Crystal & Symmetry & Case & experiment & Method & Remark & Result \\
\hline
P2Se & Cm & - & - & r²SCAN+rVV10 & - & smallest phosphorus–phosphorus separation d_min 2.23 Å; dNN(P–Se) 2.30 Å \\
hexagonal YCuSi & P-62m, hexagonal & - & - & DFT (PBEsol) & - & lowest ω_opt(Γ) (< 0 if imaginary) 110.7 cm-1 \\
Ga2As2Te5 & C2/m & - & - & r²SCAN+rVV10 & - & formation energy -0.12 eV atom⁻¹ \\
orthorhombic YScO3 & Ibca, orthorhombic & - & - & DFT (r2SCAN) & - & clamped-ion dielectric permittivity ε(∞) 4.02; vibrational part of the static dielectric constant 12.0; RI 2.00; optical anisotropy Δn 0.013; reflectance in the transparent region below the gap 0.112; electronic part of the polarisability (αel) 8.01 Å³ per formula unit \\
melt-quenched amorphous B80H10O5Si5 (density 2.341 g/cm³) & - & - & - & r²SCAN+rVV10 & a learned potential made the glass & Young's modulus of elasticity 268.738 GPa; mean number of nearest neighbours 5.576; average bond length d_avg 1.777 Å; energy of formation 0.042 eV atom⁻¹; hydrostatic pressure 4.635 GPa \\
melt-quenched amorphous Se63As37 & - & - & - & r²SCAN with HSE06's shift & a learned potential made the glass; this method failed a lab check: Tauc gap, between like materials & theoretical optical band gap Eg from the Tauc plot 1.567 eV \\
orthorhombic CsCoPdF6 & Imma, orthorhombic & - & - & hybrid DFT (HSE06) & - & magnitude of the largest Co magnetic moment within atomic spheres 2.62 μB; magnitude of the largest Pd magnetic moment within atomic spheres 0.61 μB \\
hexagonal ZrPtAl & P-62m, hexagonal & - & - & DFT (r2SCAN) & - & electron–phonon mass-enhancement parameter λ 0.55; percentage of the electron-phonon coupling constant λ from the three lowest branches 37 %; superconducting critical temperature Tc 1.5 K; anisotropic Tc 1.6 K; Tc (McMillan) 1.7 K; Allen–Dynes Tc 1.7 K \\
SeO2 & P42/mbc & - & volume 14.65 Å³/atom (173 K, diffraction) & PET-OMat-S+D3(BJ) (machine-learned potential) & - & atomic volume 15.1 Å3/atom \\
YScS2 & R-3m & - & - & DFT (r2SCAN) & - & free-carrier plasma energy without interband screening 6.28 eV; smallest principal Drude plasma energy ħω_p 6.21 eV; ħω of the lowest plasmon 2.98 eV; width of the transparency window above the plasmon 0.00 eV; −ε1/ε2 at 633 nm 3.2; total solar absorptance of an opaque surface 24 % \\
monoclinic BiScSe3 & P21/m, monoclinic & holes & - & HSE06+SOC & - & highest power factor normalised by the relaxation time at 300 K 5.6 ×10¹⁰ W/(m K² s); highest power factor normalised by the relaxation time at 600 K 11 ×10¹⁰ W/(m K² s); highest power factor normalised by the relaxation time at 900 K 17 ×10¹⁰ W/(m K² s) \\
orthorhombic Sr3CuGa2 & Pnma, orthorhombic & - & - & DFT (r2SCAN) & - & Vzz at the Cu nucleus 5.44 ×10²¹ V/m²; EFG asymmetry parameter η at the Cu site 0.70; Cu NQCC (absolute value) 28.9 MHz; highest ν_NQR(Cu) 15.6 MHz \\
triclinic Mg3Fe4V6O24 & P-1, triclinic & - & - & r²SCAN+U & - & magnetization M 0.00 Bohr magnetons per atom \\
hexagonal Hf6CoAl2 & P-62m, hexagonal & - & - & DFT (r2SCAN) & - & colour parameter L* 76; CIELAB a* -2; b* coordinate in CIELAB colour space 1; CIELAB chroma 2 \\
tetragonal ZrPd2 & I4/mmm, tetragonal & fixed TiPd2 cell & - & DFT (r2SCAN) & - & average nearest-neighbor distance ⟨dNN⟩ 2.699 Å; mean Zr-site bond distance (CN = 14) 2.886 Å \\
monoclinic HAsO3 & P21/c, monoclinic & - & - & r²SCAN+SOC & - & VB spin splitting 0.00 meV; coefficient α of the SOC-induced valence-band spin splitting 0.00 eV Å; spin-splitting energy ΔE (CB) 0.00 meV; spin-splitting parameter α of the conduction band 0.00 eV Å \\
rhombohedral Ba3Sn2(0001) slab & R-3, rhombohedral & - & - & r²SCAN+rVV10 & - & vacuum work function 2.27 eV \\
PtVSe4 & Cm & - & - & r²SCAN+rVV10 & - & onset of opposite-spin states below the top of the valence band 0.12 eV; absolute difference between majority- and minority-spin CBM energies 0.07 eV \\
tetragonal RbCaSb & P4/nmm, tetragonal & at 300 kelvin & - & r²SCAN+rVV10 & - & a-axis κph within one 100 nm crystallite 1.5 W m-1 K-1; grain-interior phonon thermal conductivity parallel to b at 100 nm grain size 1.5 W m-1 K-1; phonon thermal conductivity in the c direction inside one 100 nm grain 0.81 W m-1 K-1 \\
MgCdSeS & P3m1 & - & - & DFT (r2SCAN) & - & ordinary index of refraction no (E ⊥ c) 2.216; nc 2.203 \\
Na2SrBe2F8 & R-3m & - & - & DFT (r2SCAN) & doubtful & harmonic average of the effective mass of holes over crystal directions 4.140 mₑ \\
perovskite PrScO3 & - & at 600 kelvin & - & DFT (r2SCAN) & - & lattice thermal conductivity along the a axis 2.6 W m-1 K-1; lattice contribution to the b-axis thermal conductivity 2.8 W m-1 K-1; lattice thermal conductivity κl in the c direction 3.1 W m-1 K-1 \\
tetragonal Ca2IrZn7 & P-4m2, tetragonal & - & - & DFT (r2SCAN) & - & average QTAIM atomic volume of Ca 14.0 Å^3; average QTAIM atomic volume of Ir 25.2 Å^3; average QTAIM atomic volume of Zn 18.1 Å^3 \\
tetragonal Ir3Ga2Al & P4/mmm, tetragonal & - & - & DFT (r2SCAN) & - & Vzz at the Ga nucleus -0.35 ×10²¹ V/m²; EFG asymmetry parameter η at the Ga site 0.00; Ga NQCC (absolute value) 1.46 MHz; highest ν_NQR(Ga) 0.731 MHz; Vzz at the Al nucleus 0.22 ×10²¹ V/m²; EFG asymmetry parameter η at the Al site 0.00 \\